{"formula": "tetragonal La2Ga2Sn", "sg": "#127", "xc": "r2SCAN", "energy above the hull (EAH) [meV per atom]": 99, "cohesive energy per atom [eV atom⁻¹]": 4.12, "DOS at E_F [per eV per atom]": 0.39, "Sommerfeld constant without mass enhancement [mJ/(mol K²)]": 4.60, "density [g/cc]": 6.74, "formation energy with SOC [eV atom⁻¹]": -0.761}
{"formula": "orthorhombic Ca2Pt2Zn", "sg": "#71", "xc": "r2SCAN", "energy above the hull (EAH) [meV per atom]": 0.0, "cohesive energy per atom [eV atom⁻¹]": 4.35, "DOS at E_F [per eV per atom]": 0.40, "Sommerfeld constant without mass enhancement [mJ/(mol K²)]": 4.70, "density [g/cc]": 8.53, "formation energy with SOC [eV atom⁻¹]": -0.924}
{"formula": "monoclinic V3CrAl", "sg": "#12", "xc": "r2SCAN", "energy above the hull (EAH) [meV per atom]": 130, "cohesive energy per atom [eV atom⁻¹]": 4.31, "DOS at E_F [per eV per atom]": 1.00, "Sommerfeld constant without mass enhancement [mJ/(mol K²)]": 11.85, "density [g/cc]": 5.61}
{"formula": "orthorhombic TiPt3Cu2", "sg": "#65", "xc": "r2SCAN", "energy above the hull (EAH) [meV per atom]": 16, "cohesive energy per atom [eV atom⁻¹]": 5.54, "DOS at E_F [per eV per atom]": 0.38, "Sommerfeld constant without mass enhancement [mJ/(mol K²)]": 5.40, "density [g/cc]": 15.06, "formation energy with SOC [eV atom⁻¹]": -0.600}
{"formula": "monoclinic BaVAs2O8", "sg": "#14", "xc": "r2SCAN+U", "phonon entropy S_ph(50 K) [J/(mol K)]": 28, "phonon entropy S_ph(100 K) [J/(mol K)]": 79, "phonon entropy S_ph(200 K) [J/(mol K)]": 176, "phonon entropy S_ph(298 K) [J/(mol K)]": 256, "phonon entropy S_ph(600 K) [J/(mol K)]": 428, "phonon entropy S_ph(1000 K) [J/(mol K)]": 571}
{"formula": "tetragonal TiPtCuAu", "sg": "#119", "xc": "r2SCAN", "energy above the hull (EAH) [meV per atom]": 82, "cohesive energy per atom [eV atom⁻¹]": 4.93, "DOS at E_F [per eV per atom]": 0.40, "Sommerfeld constant without mass enhancement [mJ/(mol K²)]": 3.76, "density [g/cc]": 14.14, "formation energy with SOC [eV atom⁻¹]": -0.526}
{"formula": "tetragonal Ni2Pd2GeSi", "sg": "#99", "xc": "r2SCAN", "energy above the hull (EAH) [meV per atom]": 0.0, "cohesive energy per atom [eV atom⁻¹]": 4.88, "DOS at E_F [per eV per atom]": 0.14, "Sommerfeld constant without mass enhancement [mJ/(mol K²)]": 2.04, "density [g/cc]": 9.15}
{"formula": "monoclinic BaPd8O16", "sg": "#7", "xc": "r2SCAN", "energy above the hull (EAH) [meV per atom]": 0.0, "cohesive energy per atom [eV atom⁻¹]": 3.94, "DOS at E_F [per eV per atom]": 0.32, "Sommerfeld constant without mass enhancement [mJ/(mol K²)]": 18.8, "density [g/cc]": 6.66}
{"formula": "tetragonal Y2Rh3ZnSi4", "sg": "#115", "xc": "r2SCAN", "energy above the hull (EAH) [meV per atom]": 73, "cohesive energy per atom [eV atom⁻¹]": 5.42, "DOS at E_F [per eV per atom]": 0.47, "Sommerfeld constant without mass enhancement [mJ/(mol K²)]": 11.2, "density [g/cc]": 6.64}
{"formula": "tetragonal La2YPd9", "sg": "#123", "xc": "r2SCAN", "energy above the hull (EAH) [meV per atom]": 1, "cohesive energy per atom [eV atom⁻¹]": 4.91, "DOS at E_F [per eV per atom]": 0.24, "Sommerfeld constant without mass enhancement [mJ/(mol K²)]": 6.7, "density [g/cc]": 10.14}
{"formula": "orthorhombic ZrTa2C", "sg": "#65", "xc": "r2SCAN", "energy above the hull (EAH) [meV per atom]": 67, "cohesive energy per atom [eV atom⁻¹]": 7.78, "DOS at E_F [per eV per atom]": 0.55, "Sommerfeld constant without mass enhancement [mJ/(mol K²)]": 5.16, "density [g/cc]": 11.87, "formation energy with SOC [eV atom⁻¹]": -0.481}
{"formula": "orthorhombic YPdAl", "xc": "r2SCAN", "energy above the hull (EAH) [meV per atom]": 0.0, "cohesive energy per atom [eV atom⁻¹]": 4.85, "DOS at E_F [per eV per atom]": 0.44, "Sommerfeld constant without mass enhancement [mJ/(mol K²)]": 3.09, "density [g/cc]": 6.21}
{"formula": "tetragonal Mn2FeO3", "sg": "#119", "case": "temperature: 300", "xc": "self-consistent phonons (a learned potential corrected by r2SCAN+U, on DFT's structure as the potential relaxed it when warm)", "S_vib at 300 K (SCPH, r2SCAN+U-corrected MLIP) [J/(mol K)]": 140.4, "minimum temperature with no imaginary phonon modes in SCPH with an r2SCAN+U-corrected interatomic potential [K]": 0.0, "anharmonicity metric σ calculated by SCPH at 300 K with a potential corrected against r2SCAN+U (zero-point motion omitted)": 0.34}
{"formula": "monoclinic ordered Sr3In1.5Al0.5", "sg": "#11", "xc": "r2SCAN", "energy above the hull (EAH) [meV per atom]": 68, "cohesive energy per atom [eV atom⁻¹]": 2.51, "DOS at E_F [per eV per atom]": 0.30, "Sommerfeld constant without mass enhancement [mJ/(mol K²)]": 3.55, "density [g/cc]": 4.17}
{"formula": "hexagonal Ni3Sn", "sg": "#194", "xc": "PBEsol+DMFT", "linear specific heat coefficient γ [mJ/(mol K²)]": 7.008, "experiment": "Sommerfeld coefficient 9 mJ/(mol K²) (from the heat capacity, on a polycrystal)"}
{"formula": "SrBi2Nb2O9", "sg": "Cmc21", "xc": "r2SCAN", "phonon entropy S_ph(50 K) [J/(mol K)]": 34, "phonon entropy S_ph(100 K) [J/(mol K)]": 99, "phonon entropy S_ph(200 K) [J/(mol K)]": 227, "phonon entropy S_ph(298 K) [J/(mol K)]": 329, "phonon entropy S_ph(600 K) [J/(mol K)]": 545, "phonon entropy S_ph(1000 K) [J/(mol K)]": 715, "experiment": "standard entropy 327.2 J/(mol K) (298.15 K, low-temperature heat capacity)"}
{"formula": "orthorhombic CSi7", "sg": "#38", "xc": "PET-OMAD-S (machine-learned potential)", "lowest zone-center optical phonon frequency (negative if imaginary) [cm^-1]": 66.09, "orientation-averaged linear thermal expansion coefficient α_L(300 K) [ppm/°C]": 0.992, "mode-averaged Grüneisen parameter at T = 300 K": 0.161, "heat capacity at constant pressure (300 K) [J/(mol K)]": 153.28, "298.15 K entropy [J/(mol K)]": 147.20}
{"formula": "tetragonal BaYCo4P4", "sg": "#123", "case": "(101) slab, film thickness 3.5 Å", "xc": "PBEsol+DMFT", "linear specific heat coefficient γ [mJ/(mol K²)]": 66.42}
{"formula": "rhombohedral Ti2SnS", "sg": "#160", "xc": "r2SCAN", "energy above the hull (EAH) [meV per atom]": 109, "cohesive energy per atom [eV atom⁻¹]": 4.80, "DOS at E_F [per eV per atom]": 0.58, "Sommerfeld constant without mass enhancement [mJ/(mol K²)]": 5.48, "density [g/cc]": 5.80, "formation energy with SOC [eV atom⁻¹]": -0.907}
{"formula": "VPd2Al", "sg": "Fm-3m", "case": "on the lattice of VNi2Al", "xc": "PBEsol+DMFT", "linear specific heat coefficient γ [mJ/(mol K²)]": 19.384}
{"formula": "monoclinic Ga3TiO6", "sg": "#12", "xc": "PET-MAD, harmonic, on a structure that the potential relaxed and DFT didn't", "ω_upper/ω_lower of the lowest phonon gap (MLIP, 1 if none)": 1, "zero-point vibrational energy (ZPVE) from a machine-learning interatomic potential [meV per atom]": 69.5, "vibrational entropy at 298 K by a learned potential [J/(mol K)]": 182}
{"formula": "orthorhombic YPtNi", "sg": "#74", "xc": "PBEsol+DMFT", "linear specific heat coefficient γ [mJ/(mol K²)]": 4.440}
{"formula": "cubic NbV2", "sg": "#227", "xc": "PBEsol+DMFT", "linear specific heat coefficient γ [mJ/(mol K²)]": 19.020}
{"formula": "trigonal SrAs2O6", "sg": "#162", "xc": "r2SCAN", "phonon entropy S_ph(50 K) [J/(mol K)]": 9.0, "phonon entropy S_ph(100 K) [J/(mol K)]": 34.2, "phonon entropy S_ph(200 K) [J/(mol K)]": 92.7, "phonon entropy S_ph(298 K) [J/(mol K)]": 147.6, "phonon entropy S_ph(600 K) [J/(mol K)]": 275.4, "phonon entropy S_ph(1000 K) [J/(mol K)]": 382.5}
{"formula": "orthorhombic GaGeF7", "sg": "#74", "xc": "a learned potential, harmonic, on a structure that the potential relaxed and DFT didn't", "ω_upper/ω_lower of the lowest phonon gap (MLIP, 1 if none)": 1.01, "zero-point vibrational energy (ZPVE) from a machine-learning interatomic potential [meV per atom]": 63.3, "vibrational entropy at 298 K by a learned potential [J/(mol K)]": 189.0}
{"formula": "non-crystalline Si0.25Sb0.07Te0.68", "xc": "r2SCAN+rVV10", "remark": "a learned potential made the glass", "phonon entropy S_ph (T = 300 K) [k_B per atom]": 5.23, "phonon zero-point energy [meV per atom]": 27.4}
{"formula": "rhombohedral MoSn2S3Se3", "sg": "#146", "xc": "PBEsol+DMFT", "linear specific heat coefficient γ [mJ/(mol K²)]": 6.543}
{"formula": "CuRu2O6", "sg": "C2", "xc": "r2SCAN+U", "energy above the hull (EAH) [meV per atom]": 23, "DOS at E_F [per eV per atom]": 0.16, "Sommerfeld constant without mass enhancement [mJ/(mol K²)]": 3.42, "density [g/cc]": 6.62}
{"formula": "NbPd6Au", "sg": "P4/mmm", "xc": "r2SCAN", "energy above the hull (EAH) [meV per atom]": 0.0, "cohesive energy per atom [eV atom⁻¹]": 4.64, "DOS at E_F [per eV per atom]": 0.49, "Sommerfeld constant without mass enhancement [mJ/(mol K²)]": 9.20, "density [g/cc]": 12.49, "formation energy with SOC [eV atom⁻¹]": -0.330}
{"formula": "rhombohedral HfTi2N4", "sg": "#166", "xc": "PET-MAD, harmonic, on a structure that the potential relaxed and DFT didn't", "ω_upper/ω_lower of the lowest phonon gap (MLIP, 1 if none)": 1, "zero-point vibrational energy (ZPVE) from a machine-learning interatomic potential [meV per atom]": 74.1, "vibrational entropy at 298 K by a learned potential [J/(mol K)]": 123.2}
{"formula": "orthorhombic Sr2Au2Sb", "sg": "#71", "xc": "r2SCAN+rVV10", "energy above the hull (EAH) [meV per atom]": 101, "cohesive energy per atom [eV atom⁻¹]": 3.72, "DOS at E_F [per eV per atom]": 0.40, "Sommerfeld constant without mass enhancement [mJ/(mol K²)]": 4.70, "density [g/cc]": 8.49, "formation energy with SOC [eV atom⁻¹]": -0.852}
{"formula": "NbGe", "sg": "P212121", "xc": "r2SCAN", "energy above the hull (EAH) [meV per atom]": 73, "cohesive energy per atom [eV atom⁻¹]": 5.54, "DOS at E_F [per eV per atom]": 0.32, "Sommerfeld constant without mass enhancement [mJ/(mol K²)]": 1.52, "density [g/cc]": 8.13}